{"compound": "rock-salt hafnium(IV) carbide", "space_group": "Fm-3m", "method": "r²SCAN", "electron-phonon coupling strength λ": 0.190, "average distance an electron travels between collisions at 300 K [nm]": 24.58}
{"compound": "gamma-disodium tetrafluoroberyllate", "method": "HSE06, on the structure from r2SCAN+rVV10, of the electrons alone, at long wavelengths", "n_HSE06": 1.311, "HSE06 birefringence": 0.006}
{"compound": "LaCsO2", "space_group": "P63/mmc", "method": "HSE", "volume [Å^3/atom]": 21.1}
{"compound": "NbTa2C3", "space_group": "I4/mmm", "method": "r²SCAN", "bulk modulus K [GPa]": 329}
{"compound": "YInScN3", "space_group": "P3m1", "method": "GW (G0W0 from PBE)", "theoretical lowest direct band-gap energy E_dir [eV]": 2.875}
{"compound": "AlSrLi3Te4", "space_group": "P-43m", "method": "r2SCAN with independent particles and HSE06's gap, at 589 nm", "birefringence at 589 nm (if below the direct band gap)": 0.000, "n at 589 nm (for ħω < direct Eg)": 2.32}
{"compound": "Ta2AsP", "space_group": "Imm2", "method": "PET-OMat-S (machine-learned potential)", "remark": "without LO-TO splitting", "highest-frequency Γ mode without LO–TO splitting [cm⁻¹]": 377}
{"compound": "LaMnRuGe2", "space_group": "P4/nmm", "method": "r²SCAN", "ρ_calc [g/cm^3]": 7.54, "energy above the lowest-energy combination of other phases [meV/atom]": -13, "E_coh [eV/atom]": 4.95, "density of states at the Fermi level [per eV per atom]": 0.32}
{"compound": "GeSb3AsTe4", "space_group": "P3m1", "method": "r2SCAN+rVV10", "ρ_calc [g/cm^3]": 6.44, "energy above the lowest-energy combination of other phases [meV/atom]": 49, "E_coh [eV/atom]": 2.90, "density of states at the Fermi level [per eV per atom]": 0.01}
{"compound": "niobium monophosphide (NbP)", "space_group": "I41md", "method": "r²SCAN", "net magnetization [μB/atom]": 0.00}
{"compound": "B1 zirconium(III) nitride", "system": "(001) plane strained biaxially by -1%", "method": "r²SCAN", "volume [Å^3/atom]": 11.9, "lab value": "unstrained ZrN (Fm-3m): volume = 11.99 Å³/atom (diffraction)"}
{"compound": "MnTcBr6", "space_group": "R3", "system": "double counting: following, kelvin: 600", "method": "PBEsol+DMFT at 600 K", "magnetic-ion PDOS normalized to the total DOS at the poorer DMFT gap edge (0 when the gap is absent or determined by a wide band) [%]": 26}
{"compound": "lithium metahafnate (Li2HfO3)", "space_group": "C2/m", "method": "r2SCAN+rVV10", "net magnetization [μB/atom]": 0.00}
{"compound": "Pt2Mo5Nb", "space_group": "P-4m2", "method": "GGA-PBEsol", "remark": "without LO-TO splitting", "highest-frequency Γ mode without LO–TO splitting [cm⁻¹]": 308}
{"compound": "RaGaReN4", "space_group": "I-4", "system": "temperature: 300", "method": "self-consistent phonons (a learned potential corrected by r2SCAN, on DFT's structure as the potential relaxed it when warm)", "minimum static SCPH frequency in the supercell at 300 K with a machine-learned potential corrected to r2SCAN [cm⁻¹]": 12, "SCPH static frequency of the lowest cell-doubling phonon at 300 K with an r2SCAN-corrected MLIP [cm⁻¹]": 17, "static SCPH frequency of the lowest zone-center optical mode at 300 K using an r2SCAN-corrected MLIP [cm⁻¹]": 67, "lowest optical ω_static(Γ), if polar (SCPH, 300 K, r2SCAN-corrected MLP) [cm⁻¹]": 67, "SCPH anharmonicity parameter σ at T = 300 K with quantum nuclear motion, using an interatomic potential corrected to the r2SCAN level": 0.21, "mean atomic volume at 300 K by SCPH with an r²SCAN-corrected machine-learned force field [Å^3/atom]": 19.09}
{"compound": "RuLu2", "space_group": "I4/mcm", "method": "GGA-PBE", "ρ_calc [g/cm^3]": 10.96, "E_coh [eV/atom]": 5.42, "density of states at the Fermi level [per eV per atom]": 0.54}
{"compound": "W2Nb", "space_group": "I4/mmm", "method": "PET-OMAD-S (machine-learned potential)", "frequency of the lowest Γ-point optical mode (negative values denote imaginary frequencies) [cm⁻¹]": 148.4}
{"compound": "NbKO2", "space_group": "P63/mmc", "method": "HSE", "theoretical energy band gap [eV]": 1.81}
{"compound": "Co2SrBaO5", "space_group": "P4/mbm", "method": "PBE+U", "volume [Å^3/atom]": 14.0}
{"compound": "Mn3Cs2Se4", "space_group": "Ibam", "method": "r²SCAN", "ρ_calc [g/cm^3]": 4.62, "energy above the lowest-energy combination of other phases [meV/atom]": -90, "E_coh [eV/atom]": 3.59}
{"compound": "Pb2AgLa", "space_group": "P4/nmm", "method": "r²SCAN", "net magnetization [μB/atom]": 0.00}
{"compound": "Zr3CN2", "space_group": "P-3m1", "method": "r²SCAN", "ρ_calc [g/cm^3]": 6.993, "average nearest-neighbour interatomic distance [Å]": 2.296, "a-axis lattice constant [Å]": 3.278, "length of lattice vector c [Å]": 8.006, "mean Zr-site bond distance (CN = 6) [Å]": 2.316}
{"compound": "Cr4S3Se3", "space_group": "R3", "system": "uniaxially strained by +1.6% along [0001]", "method": "r²SCAN", "average strain perpendicular to the loading direction [%]": -0.363}
{"compound": "NaPtH3", "space_group": "Pm-3m", "method": "r2SCAN with the coupling to phonons", "r2SCAN Sommerfeld coefficient [mJ/(mol K²)]": 1.61}